Q: What does PBEsol give for half-Heusler NiHfSi?
A: The min. optical phonon freq. at Γ (imag. as negative) is 245.4 cm⁻¹, the direction-averaged CLTE at 300 K is 6.903 ×10⁻⁶ K⁻¹, the Grüneisen parameter at 300 K is 1.461, the isobaric heat capacity at 300 K is 67.71 J/(mol K), the entropy at 298.15 K is 79.56 J/(mol K) and the refractive index difference n<sub>e</sub> − n<sub>o</sub> is 0.000.

Task: estimate the PBEsol result for TaPd2 in Immm.
Answer: min. optical phonon freq. at Γ (imag. as negative) 121.5 cm⁻¹, direction-averaged CLTE at 300 K 8.527 ×10⁻⁶ K⁻¹, Grüneisen parameter at 300 K 2.247, isobaric heat capacity at 300 K 74.22 J/(mol K) and entropy at 298.15 K 108.57 J/(mol K)

Task: estimate the PET-OMAD-S (machine-learned potential) result for AlB2-type scandium diboride (ScB2) (under 10 GPa pressure).
Answer: min. optical phonon freq. at Γ (imag. as negative) 447.7 cm⁻¹, direction-averaged CLTE at 300 K 6.298 ×10⁻⁶ K⁻¹, linear thermal expansion coefficient perpendicular to the c axis at 300 K 4.266 ×10⁻⁶ K⁻¹, linear expansion coefficient α<sub>∥c</sub> at 300 K 10.36 ×10⁻⁶ K⁻¹, Grüneisen parameter at 300 K 1.414 and isobaric heat capacity at 300 K 47.19 J/(mol K)
Experimentally, ScB2 (P6/mmm) at ambient pressure has a linear thermal expansion coefficient of 7.1 10⁻⁶/K (293 to 873 K, average over directions) and a linear thermal expansion coefficient of 4.9 10⁻⁶/K (along c, 303 to 1373 K).

Task: estimate the PBEsol result for AlB2-type hafnium diboride (HfB2).
Answer: min. optical phonon freq. at Γ (imag. as negative) 452.0 cm⁻¹, direction-averaged CLTE at 300 K 4.696 ×10⁻⁶ K⁻¹, linear thermal expansion coefficient perpendicular to the c axis at 300 K 3.964 ×10⁻⁶ K⁻¹, linear expansion coefficient α<sub>∥c</sub> at 300 K 6.160 ×10⁻⁶ K⁻¹, Grüneisen parameter at 300 K 1.368 and isobaric heat capacity at 300 K 48.30 J/(mol K)
In the lab, it shows a linear thermal expansion coefficient of 6.6 10⁻⁶/K (mean coefficient, dilatometry), a linear thermal expansion coefficient of 6.39 10⁻⁶/K (polycrystal, in the basal plane, 298 to 1023 K, high-temperature X-ray diffraction), a linear thermal expansion coefficient of 6 10⁻⁶/K (along c, 300 K, high-temperature X-ray powder diffraction) and a heat capacity of 49.45 J/(mol K) (AlB2 type).

Task: estimate the PET-OMAD-S (machine-learned potential) result for A15 PtTi<sub>3</sub>.
Answer: min. optical phonon freq. at Γ (imag. as negative) 121.8 cm⁻¹, direction-averaged CLTE at 300 K 9.268 ×10⁻⁶ K⁻¹, Grüneisen parameter at 300 K 1.677, isobaric heat capacity at 300 K 94.48 J/(mol K) and entropy at 298.15 K 122.56 J/(mol K)

Q: What does PBEsol give for 3R-silver gallium oxide (AgGaO2)?
A: The min. optical phonon freq. at Γ (imag. as negative) is 84.08 cm⁻¹, the direction-averaged CLTE at 300 K is 8.624 ×10⁻⁶ K⁻¹, the linear thermal expansion coefficient perpendicular to the c axis at 300 K is 10.71 ×10⁻⁶ K⁻¹, the linear expansion coefficient α<sub>∥c</sub> at 300 K is 4.446 ×10⁻⁶ K⁻¹, the Grüneisen parameter at 300 K is 1.410 and the isobaric heat capacity at 300 K is 80.68 J/(mol K).

Task: estimate the PBEsol result for AlB2-type yttrium diboride (YB2) in P6/mmm (under 8 GPa pressure).
Answer: min. optical phonon freq. at Γ (imag. as negative) 375.1 cm⁻¹, direction-averaged CLTE at 300 K 4.526 ×10⁻⁶ K⁻¹, linear thermal expansion coefficient perpendicular to the c axis at 300 K 3.653 ×10⁻⁶ K⁻¹, linear expansion coefficient α<sub>∥c</sub> at 300 K 6.273 ×10⁻⁶ K⁻¹, Grüneisen parameter at 300 K 1.066 and isobaric heat capacity at 300 K 52.95 J/(mol K)
Experiment gives YB2 (AlB2 type, P6/mmm) at ambient pressure a linear thermal expansion coefficient of 8.5 10⁻⁶/K (along c, 293 to 873 K). Experiment gives YB2 (P6/mmm) at ambient pressure a linear thermal expansion coefficient of 9.4 10⁻⁶/K (in the basal plane, 300 to 900 K) and a linear thermal expansion coefficient of 8.5 10⁻⁶/K (along c, 300 to 900 K).

Task: estimate the PET-OMAD-S (machine-learned potential) result for ordered Mg<sub>0.5</sub>Cd<sub>0.5</sub>Se in R3m.
Answer: min. optical phonon freq. at Γ (imag. as negative) 38.24 cm⁻¹, direction-averaged CLTE at 300 K 4.788 ×10⁻⁶ K⁻¹, Grüneisen parameter at 300 K 0.489, isobaric heat capacity at 300 K 47.30 J/(mol K) and entropy at 298.15 K 77.24 J/(mol K)

Task: estimate the PET-OMAD-S (machine-learned potential) result for pyrite-type gold diantimonide (AuSb2) (under 2 GPa pressure).
Answer: min. optical phonon freq. at Γ (imag. as negative) 44.73 cm⁻¹, direction-averaged CLTE at 300 K 8.213 ×10⁻⁶ K⁻¹, Grüneisen parameter at 300 K 1.370, isobaric heat capacity at 300 K 73.53 J/(mol K) and entropy at 298.15 K 131.73 J/(mol K)
Experiment gives AuSb2 (Pa-3) at ambient pressure a heat capacity of 18.5 cal/(mol K) (298 K) and a standard entropy of 28.5 cal/(mol K) (298 K).

Task: estimate the PBEsol result for cooperite (platinum(II) sulfide) (PtS).
Answer: min. optical phonon freq. at Γ (imag. as negative) 107.6 cm⁻¹, direction-averaged CLTE at 300 K 3.387 ×10⁻⁶ K⁻¹, linear thermal expansion coefficient perpendicular to the c axis at 300 K 2.494 ×10⁻⁶ K⁻¹, linear expansion coefficient α<sub>∥c</sub> at 300 K 5.172 ×10⁻⁶ K⁻¹, Grüneisen parameter at 300 K 0.720 and isobaric heat capacity at 300 K 43.16 J/(mol K)
As measured, it has a heat capacity of 10.37 cal/(mol K) (298 K).

Q: What does PBEsol give for BaHI in P4/nmm?
A: The min. optical phonon freq. at Γ (imag. as negative) is 63.00 cm⁻¹, the direction-averaged CLTE at 300 K is 23.05 ×10⁻⁶ K⁻¹, the linear thermal expansion coefficient perpendicular to the c axis at 300 K is 15.37 ×10⁻⁶ K⁻¹, the linear expansion coefficient α<sub>∥c</sub> at 300 K is 38.40 ×10⁻⁶ K⁻¹, the Grüneisen parameter at 300 K is 1.661 and the isobaric heat capacity at 300 K is 60.90 J/(mol K).

Q: What does PET-OMAD-S (machine-learned potential) give for GaYN2 in P-4m2?
A: The min. optical phonon freq. at Γ (imag. as negative) is 159.3 cm⁻¹, the direction-averaged CLTE at 300 K is 2.753 ×10⁻⁶ K⁻¹, the Grüneisen parameter at 300 K is 0.499, the isobaric heat capacity at 300 K is 78.72 J/(mol K) and the entropy at 298.15 K is 83.84 J/(mol K).

Task: estimate the PBEsol result for calcite-type zinc carbonate (ZnCO3) (under 5 GPa pressure).
Answer: min. optical phonon freq. at Γ (imag. as negative) 146.5 cm⁻¹, direction-averaged CLTE at 300 K 8.579 ×10⁻⁶ K⁻¹, Grüneisen parameter at 300 K 1.341, isobaric heat capacity at 300 K 78.35 J/(mol K) and entropy at 298.15 K 77.05 J/(mol K)
Experimentally, ZnCO3 (R-3c) at ambient pressure has a heat capacity of 79.7 J/(mol K) (298 K). Experimentally, ZnCO3 (calcite type, R-3c) at ambient pressure has a linear thermal expansion coefficient of 9.07 10⁻⁶/K (in the basal plane, 298 K). Experimentally, ZnCO3 (smithsonite, R-3c) at ambient pressure has a standard entropy of 81.2 J/(mol K) (298.15 K, low-temperature heat capacity).

Task: estimate the PBEsol result for L12 ZrIr3 in Pm-3m.
Answer: min. optical phonon freq. at Γ (imag. as negative) 142.5 cm⁻¹, direction-averaged CLTE at 300 K 6.565 ×10⁻⁶ K⁻¹, Grüneisen parameter at 300 K 2.216, isobaric heat capacity at 300 K 98.32 J/(mol K) and entropy at 298.15 K 137.88 J/(mol K)

Task: estimate the PBEsol result for strontium monosilicide (SrSi) in Cmcm.
Answer: min. optical phonon freq. at Γ (imag. as negative) 110.0 cm⁻¹, direction-averaged CLTE at 300 K 13.33 ×10⁻⁶ K⁻¹, Grüneisen parameter at 300 K 1.284, isobaric heat capacity at 300 K 48.06 J/(mol K) and entropy at 298.15 K 67.88 J/(mol K)

Task: estimate the PBEsol result for A15 RhV<sub>3</sub>.
Answer: min. optical phonon freq. at Γ (imag. as negative) 153.7 cm⁻¹, direction-averaged CLTE at 300 K 6.744 ×10⁻⁶ K⁻¹, Grüneisen parameter at 300 K 1.626, isobaric heat capacity at 300 K 94.36 J/(mol K) and entropy at 298.15 K 107.36 J/(mol K)

Q: What does PBEsol give for HfTi<sub>2</sub>C<sub>3</sub> in I4/mmm?
A: The min. optical phonon freq. at Γ (imag. as negative) is 180.0 cm⁻¹, the direction-averaged CLTE at 300 K is 5.724 ×10⁻⁶ K⁻¹, the Grüneisen parameter at 300 K is 1.587, the isobaric heat capacity at 300 K is 108.84 J/(mol K) and the entropy at 298.15 K is 92.52 J/(mol K).

Task: estimate the PET-OMAD-S (machine-learned potential) result for NaAg2 in Fd-3m.
Answer: min. optical phonon freq. at Γ (imag. as negative) 53.95 cm⁻¹, direction-averaged CLTE at 300 K 18.84 ×10⁻⁶ K⁻¹, Grüneisen parameter at 300 K 1.565, isobaric heat capacity at 300 K 74.67 J/(mol K) and entropy at 298.15 K 126.57 J/(mol K)

Task: estimate the PBEsol result for HgBeS<sub>2</sub> in P-4m2.
Answer: min. optical phonon freq. at Γ (imag. as negative) 66.15 cm⁻¹, direction-averaged CLTE at 300 K 6.302 ×10⁻⁶ K⁻¹, Grüneisen parameter at 300 K 0.771, isobaric heat capacity at 300 K 85.60 J/(mol K) and entropy at 298.15 K 116.84 J/(mol K)

Q: What does PBEsol give for AgCdSb in F-43m?
A: The min. optical phonon freq. at Γ (imag. as negative) is 92.20 cm⁻¹, the direction-averaged CLTE at 300 K is 17.02 ×10⁻⁶ K⁻¹, the Grüneisen parameter at 300 K is 2.122, the isobaric heat capacity at 300 K is 76.41 J/(mol K) and the entropy at 298.15 K is 145.38 J/(mol K).

Q: What does PBEsol give for GaSc<sub>2</sub>N<sub>3</sub> in I4/mmm?
A: The min. optical phonon freq. at Γ (imag. as negative) is 55.43 cm⁻¹, the direction-averaged CLTE at 300 K is 12.74 ×10⁻⁶ K⁻¹, the linear thermal expansion coefficient perpendicular to the c axis at 300 K is 16.01 ×10⁻⁶ K⁻¹, the linear expansion coefficient α<sub>∥c</sub> at 300 K is 6.210 ×10⁻⁶ K⁻¹, the Grüneisen parameter at 300 K is 2.654 and the isobaric heat capacity at 300 K is 120.66 J/(mol K).

Task: estimate the PET-OMAD-S (machine-learned potential) result for ilmenite-type magnesium metagermanate (MgGeO3) (under 8 GPa pressure).
Answer: min. optical phonon freq. at Γ (imag. as negative) 203.3 cm⁻¹, direction-averaged CLTE at 300 K 6.371 ×10⁻⁶ K⁻¹, Grüneisen parameter at 300 K 1.284, isobaric heat capacity at 300 K 87.70 J/(mol K) and entropy at 298.15 K 67.55 J/(mol K)
Experiment gives MgGeO3 (R-3) at ambient pressure a linear thermal expansion coefficient of 7.77 10⁻⁶/K (333 K, X-ray powder diffraction). Experiment gives MgGeO3 (phase not stated) at ambient pressure a standard entropy of 70.5 J/(mol K) (298 K).

Task: estimate the PBEsol result for ruthenium diselenide (RuSe2) in Pa-3 (under 6 GPa pressure).
Answer: min. optical phonon freq. at Γ (imag. as negative) 138.8 cm⁻¹, direction-averaged CLTE at 300 K 5.692 ×10⁻⁶ K⁻¹, Grüneisen parameter at 300 K 1.448, isobaric heat capacity at 300 K 68.25 J/(mol K) and entropy at 298.15 K 76.89 J/(mol K)
In the lab, RuSe2 (Pa-3) at ambient pressure shows a linear thermal expansion coefficient of 8.87 10⁻⁶/K (powder, 298 K, X-ray diffraction) and a heat capacity of 69.96 J/(mol K) (powder, 298.15 K, adiabatic calorimetry). In the lab, RuSe2 (pyrite type, Pa-3) at ambient pressure shows a standard entropy of 81.6 J/(mol K) (298 K).

Q: What does PBEsol give for half-Heusler NiMgSb?
A: The min. optical phonon freq. at Γ (imag. as negative) is 178.5 cm⁻¹, the direction-averaged CLTE at 300 K is 13.15 ×10⁻⁶ K⁻¹, the Grüneisen parameter at 300 K is 1.697, the isobaric heat capacity at 300 K is 72.30 J/(mol K) and the entropy at 298.15 K is 95.01 J/(mol K).

Task: estimate the PET-OMAD-S (machine-learned potential) result for AlNb in I4<sub>1</sub>/amd.
Answer: min. optical phonon freq. at Γ (imag. as negative) 144.4 cm⁻¹, direction-averaged CLTE at 300 K 9.992 ×10⁻⁶ K⁻¹, linear thermal expansion coefficient perpendicular to the c axis at 300 K 12.51 ×10⁻⁶ K⁻¹, linear expansion coefficient α<sub>∥c</sub> at 300 K 4.962 ×10⁻⁶ K⁻¹, Grüneisen parameter at 300 K 1.773 and isobaric heat capacity at 300 K 45.98 J/(mol K)

Q: What does PET-OMAD-S (machine-learned potential) give for beta-cristobalite SiO2 in I-42d?
A: The min. optical phonon freq. at Γ (imag. as negative) is 130.5 cm⁻¹, the direction-averaged CLTE at 300 K is 13.32 ×10⁻⁶ K⁻¹, the linear thermal expansion coefficient perpendicular to the c axis at 300 K is 18.59 ×10⁻⁶ K⁻¹, the linear expansion coefficient α<sub>∥c</sub> at 300 K is 2.792 ×10⁻⁶ K⁻¹, the Grüneisen parameter at 300 K is 0.503 and the isobaric heat capacity at 300 K is 45.90 J/(mol K).
As measured, SiO2 (P3121) has a linear thermal expansion coefficient of 12.2 10⁻⁶/K (in the basal plane, 293 K). As measured, SiO2 (P3221) has a linear thermal expansion coefficient of 7.5 10⁻⁶/K (along c, 298.15 K, fit to critically evaluated published measurements). As measured, SiO2 (amorphous, fused quartz fiber) has a linear thermal expansion coefficient of 0.5 10⁻⁶/K. As measured, SiO2 (quartz α) has a heat capacity of 44.43 J/(mol K). As measured, SiO2 (α-quartz, P3121) has a Grüneisen parameter of 0.69 (single crystal, 298 K).

Q: What does PBEsol give for L12 AuAg<sub>3</sub> in Pm-3m?
A: The min. optical phonon freq. at Γ (imag. as negative) is 104.2 cm⁻¹, the direction-averaged CLTE at 300 K is 15.69 ×10⁻⁶ K⁻¹, the Grüneisen parameter at 300 K is 2.560, the isobaric heat capacity at 300 K is 101.48 J/(mol K) and the entropy at 298.15 K is 169.76 J/(mol K).

Q: What does PBEsol give for Heusler ScPd2Al in Fm-3m?
A: The min. optical phonon freq. at Γ (imag. as negative) is 101.1 cm⁻¹, the direction-averaged CLTE at 300 K is 13.15 ×10⁻⁶ K⁻¹, the Grüneisen parameter at 300 K is 2.283, the isobaric heat capacity at 300 K is 97.68 J/(mol K) and the entropy at 298.15 K is 140.04 J/(mol K).

Task: estimate the PET-OMAD-S (machine-learned potential) result for InAl2N3 in P3m1.
Answer: min. optical phonon freq. at Γ (imag. as negative) 106.4 cm⁻¹, direction-averaged CLTE at 300 K 3.457 ×10⁻⁶ K⁻¹, linear thermal expansion coefficient perpendicular to the c axis at 300 K 4.534 ×10⁻⁶ K⁻¹, linear expansion coefficient α<sub>∥c</sub> at 300 K 1.301 ×10⁻⁶ K⁻¹, Grüneisen parameter at 300 K 0.746 and isobaric heat capacity at 300 K 102.84 J/(mol K)

Q: What does PET-OMAD-S (machine-learned potential) give for NbMo3 in Cmmm?
A: The min. optical phonon freq. at Γ (imag. as negative) is 107.6 cm⁻¹, the direction-averaged CLTE at 300 K is 5.300 ×10⁻⁶ K⁻¹, the Grüneisen parameter at 300 K is 1.500, the isobaric heat capacity at 300 K is 93.80 J/(mol K) and the entropy at 298.15 K is 117.52 J/(mol K).

Q: What does PET-OMAD-S (machine-learned potential) give for wurtzite MgS in P63mc?
A: The min. optical phonon freq. at Γ (imag. as negative) is 79.17 cm⁻¹, the direction-averaged CLTE at 300 K is 7.682 ×10⁻⁶ K⁻¹, the Grüneisen parameter at 300 K is 0.778, the isobaric heat capacity at 300 K is 44.32 J/(mol K) and the entropy at 298.15 K is 53.62 J/(mol K).
As measured, MgS (Fm-3m) has a heat capacity of 45.6 J/(mol K) (298 K). As measured, MgS (cubic, Fm-3m) has a linear thermal expansion coefficient of 14.6 10⁻⁶/K. As measured, MgS (niningerite, Fm-3m) has a standard entropy of 50.3 J/(mol K) (298.15 K).

Task: estimate the PET-OMAD-S (machine-learned potential) result for half-Heusler yttrium platinum bismuthide (YPtBi).
Answer: min. optical phonon freq. at Γ (imag. as negative) 112.6 cm⁻¹, direction-averaged CLTE at 300 K 11.48 ×10⁻⁶ K⁻¹, Grüneisen parameter at 300 K 1.944, isobaric heat capacity at 300 K 74.19 J/(mol K) and entropy at 298.15 K 126.36 J/(mol K)